DFT results

TaFe2Ni in P4/mmm | r2SCAN + spin-orbit coupling | anisotropy constant K: 4.47 MJ/m³ | anisotropy field B_a: 17 T | magnetic hardness parameter: 3.53 | upper bound on (BH)_max: 90 kJ/m³ | spin part of the magnetisation: 0.67 T
Cr2RhIr in I4/mmm | r2SCAN + spin-orbit coupling | anisotropy constant K: -13.4 MJ/m³ | magnetic anisotropy energy (MAE): -2.3 meV per magnetic atom
Ca3CoIn3Sn2 in P-62m | r2SCAN + spin-orbit coupling | anisotropy constant K: -0.31 MJ/m³ | magnetic anisotropy energy (MAE): -0.43 meV per magnetic atom
FeIr2 in C2/m | r2SCAN + spin-orbit coupling | anisotropy constant K: 4.75 MJ/m³ | magnetic anisotropy energy (MAE): 1.2 meV per magnetic atom
NbCoRu2 in P4/mmm | r2SCAN + spin-orbit coupling | anisotropy constant K: 0.34 MJ/m³ | magnetic anisotropy energy (MAE): 0.12 meV per magnetic atom
NiPt5 in C2/m | r2SCAN + spin-orbit coupling | anisotropy constant K: 0.80 MJ/m³ | magnetic anisotropy energy (MAE): 0.44 meV per magnetic atom | anisotropy field B_a: 5.5 T | magnetic hardness parameter: 2.73 | upper bound on (BH)_max: 27 kJ/m³ | spin part of the magnetisation: 0.37 T
TaMnFe in Imma | r2SCAN + spin-orbit coupling | anisotropy constant K: 2.73 MJ/m³ | magnetic anisotropy energy (MAE): 0.35 meV per magnetic atom | anisotropy field B_a: 6.4 T | magnetic hardness parameter: 1.73 | upper bound on (BH)_max: 229 kJ/m³ | spin part of the magnetisation: 1.07 T
NiPt in Cm | r2SCAN + spin-orbit coupling | anisotropy constant K: 2.41 MJ/m³ | magnetic anisotropy energy (MAE): 0.40 meV per magnetic atom | anisotropy field B_a: 11 T | magnetic hardness parameter: 3.19 | upper bound on (BH)_max: 59 kJ/m³ | spin part of the magnetisation: 0.55 T [observed: Ni0.5Pt0.5 (alloy, Fm-3m): saturation moment per atom = 0.22 μB (average moment per atom)]
Zn2MnO3 in Cc | r2SCAN + spin-orbit coupling | anisotropy constant K: 0.090 MJ/m³ | magnetic anisotropy energy (MAE): 0.041 meV per magnetic atom
CrPd6Te2 in I4mm | r2SCAN + spin-orbit coupling | anisotropy constant K: 1.15 MJ/m³ | magnetic anisotropy energy (MAE): 1.2 meV per magnetic atom
MnAu3Zn in P21/m | r2SCAN + spin-orbit coupling | anisotropy constant K: 1.50 MJ/m³ | magnetic anisotropy energy (MAE): 0.77 meV per magnetic atom
ZrCoPdZn in F-43m | r2SCAN + spin-orbit coupling | anisotropy constant K: -0.52 MJ/m³ | magnetic anisotropy energy (MAE): -0.20 meV per magnetic atom